hexagonal scandium gold germanide (ScAuGe) (space group P6₃mc), +1% biaxial strain parallel to (0001)
functional: PBEsol
volume: 18 Å³ per atom
lab value: unstrained ScAuGe (P63mc): volume = 18.34 Å³/atom (diffraction)

orthorhombic potassium palladium arsenide (K₃PdAs) (space group Cmcm)
functional: r²SCAN+rVV10
maximum local moment m_max: 0.03 μ_B
magnetization: 0.03 T
absolute spin polarisation at the Fermi level: 17 %

tetragonal ordered Ba₀.₅Ca₀.₅WO₄ (space group I4̄), -1% biaxial strain parallel to (001)
functional: PBEsol
strain along the (001) plane normal: 1.023 %

hexagonal YZnPb intermetallic (space group P6₃/mmc)
functional: r2SCAN
formation energy per atom: -0.5 eV per atom

orthorhombic ThClF₃ (space group Pnma)
functional: r²SCAN+rVV10
formation energy per atom: -4.0 eV per atom

trigonal silver cobalt chromium oxide (Ag₂CoCrO₄) (space group P3̄m1)
functional: r²SCAN+U
formation energy per atom: -1.3 eV per atom

trigonal Th₃O₄NH (space group P3m1)
functional: HSE06
theoretical minimum direct energy gap: 4.17 eV

tetragonal zirconium hydride (Zr₄H₃) (space group I4₁/amd)
functional: r2SCAN
ρ: 5.93 g/cm^3
formation energy with respect to competing phases: 25 meV/atom
electronic DOS g(E_F): 0.66 per eV per atom

orthorhombic rubidium tin phosphide (Rb₂SnP₂) (space group Ibam)
functional: r2SCAN
ρ: 3.41 g/cm^3
formation energy with respect to competing phases: 8 meV/atom
crystal binding energy relative to isolated atoms: 2.79 eV per atom

hcp Ag (space group P63/mmc)
functional: CHGNet 0.3.0 (machine-learned potential)
lowest zone-center optical phonon frequency (negative if imaginary): 47.57 1/cm

zinc-blende ZnO, +3% biaxial strain parallel to (111)
functional: PET-OMAD-S (machine-learned potential)
energy difference ΔE with respect to the unstrained lattice: 15.31 meV/atom
mean in-plane normal stress in the tension-positive convention: 6.882 GPa

Ti2AlN (space group P63/mmc), +1% biaxial strain in the (0001) plane, other dimensions held
functional: PBEsol
remark: doubtful
phonon resistivity ρ_ph perpendicular to c at room temperature: 17.51 μΩ·cm
ρ_c (phonon-limited, 300 K): 22.94 μΩ·cm
EPC constant λ: 0.269
average distance an electron travels between collisions at room temperature: 8.296 nm
lab value: unstrained Ti2AlN (MAX phase, P63/mmc): resistivity = 25 μΩ cm (300 K, residual resistivity ratio 8.5); unstrained Ti2AlN (P63/mmc): resistivity = 39 μΩ cm (295 K)